DFT results

We ran PBEsol+D3(BJ) on InAl₂NAs₂ (P3m1, No. 156) (remark: doubtful: it includes the strain energy of another functional's geometry) and found that its formation energy is -0.15 eV per atom.

When D024 ZrPd₃ (P6₃/mmc, No. 194) is calculated with r2SCAN, the formation energy is -0.85 eV per atom. Experimentally, it has a formation enthalpy of -338 kJ/mol.

We ran r2SCAN on ZnPdScF₇ (P-1, No. 2) and found that its formation energy is -2.85 eV per atom.

When CuIn₅Se₄S₄ (C2, No. 5) is calculated with HSE06, the formation energy is -0.64 eV per atom.

We ran r2SCAN+U+rVV10 on Cs3RbCo2Cl8 (P-3m1) and found that its formation energy is -1.75 eV per atom.

We ran rVV10 on NbI₅ (P-1, No. 2) and found that its formation energy is -0.43 eV per atom. In experiments on NbI5 (phase not stated), the formation enthalpy is -64.7 kcal/mol (298 K).

When CaZnVO₄ (Imma, No. 74) is calculated with r2SCAN+D3(BJ)-ATM, the formation energy is -2.47 eV per atom.

When ZrNiGe (P6₃mc, No. 186) is calculated with r2SCAN, the formation energy is -0.83 eV per atom.

When Fe8Ir (R-3) is calculated with r2SCAN, the formation energy is -0.08 eV per atom.

We ran PBEsol on BaSrMg₅Au₅ (Pmmm, No. 47) and found that its formation energy is -0.54 eV per atom.

We ran r2SCAN on CuGa₃O₆ (Pna2₁, No. 33) and found that its formation energy is -1.68 eV per atom.

When CaAg₄Zn₂ (I4/mmm, No. 139) is calculated with HSE06, the formation energy is -0.17 eV per atom.

When LaPt₂ZnGa (I-4m2, No. 119) is calculated with r2SCAN, the formation energy is -0.96 eV per atom.

When Sc₄Hf₃O₁₂ (P-1, No. 2) is calculated with r2SCAN, the formation energy is -3.82 eV per atom.

We ran PBEsol on Sr₂PtRh₃ (R-3m, No. 166) and found that its formation energy is -0.40 eV per atom.

When Au₃BiS₄ (I-42m, No. 121) is calculated with MS1, the formation energy is 0.17 eV per atom.